r2SCAN gives YScHf (space group I4mm) a formation energy of 0.1 eV per atom.
r2SCAN+rVV10 gives Bi2AsS2 (space group C2/m) a bulk modulus of 38 GPa.
r2SCAN with HSE06 band edges predicts that the point defect V_Ga in alpha-gallia (space group R-3c) (in the growth regime where the defect forms most readily) has a formation energy with Fermi level at valence band top (charge +3) of 2.60 eV, a formation energy with Fermi level at valence band top (charge +2) of 3.04 eV, a formation energy with Fermi level at valence band top (charge +1) of 4.35 eV, a formation energy with Fermi level at valence band top (charge -2) of 9.24 eV and a formation energy with Fermi level at valence band top (charge -3) of 11.65 eV.
r2SCAN gives dinickel trisulfide (Ni2S3) (space group R-3) a states at the Fermi level of 0.31 per eV per atom.
PBEsol predicts that Ti3Nb3Si2 (space group Pmm2) (superlattice with 1/1 periodicity) has a reflectance at 589 nm of 56.00 %, a refractive index at 589 nm of 3.567, an extinction coefficient at 589 nm of 3.401, a refractive index at 193 nm of 1.597 and an extinction coefficient at 193 nm of 2.335.
r2SCAN+rVV10 gives YAlTe2 (space group Pm) an energy above hull of 85 meV/atom, a cohesive energy of 4.35 eV/atom, a density of 5.82 g/cm³ and a formation energy with spin-orbit coupling of -1.070 eV/atom.
BLYP gives the (010) surface of AuAsTe4 (space group C2/m) (8.4 Å film) a work function of 4.0 eV.
r2SCAN predicts that Ca3Cu2 (space group P4/mbm) has a shear modulus of 14.0 GPa, a Young's modulus of 36.8 GPa, a Poisson ratio of 0.32, a density of 3.14 g/cm³, a hydrostatic bulk modulus of 33.9 GPa and a universal anisotropy index of 0.32.
PBEsol gives ordered Mg0.25Cd0.75S (space group P-43m) (biaxial ε∥ = -1.6%, (001) plane) (remark: without LO-TO splitting) a highest zone-center phonon of 341 cm⁻¹.
r2SCAN+rVV10 predicts that BaRhO6I (space group P312) (at 10 GPa) has an electron effective mass of 1.20 electron masses.
In the lab, unstrained LiNbO3 (R-3) shows a highest zone-centre phonon of 738 cm⁻¹ (powder, Raman scattering). CHGNet 0.3.0 (machine-learned potential) predicts that ilmenite-type LiNbO3 (space group R-3) (-1% biaxial strain in the (11-20) plane) (remark: without LO-TO splitting) has a highest zone-center phonon of 703 cm⁻¹.
r2SCAN with HSE06 band edges gives the point defect Y_Sr in SrCu2O4 (space group I4_1/a) (remark: further charges may be stable) a unpaired electrons (charge +1) of 0.00 and a unpaired electrons (charge 0) of 1.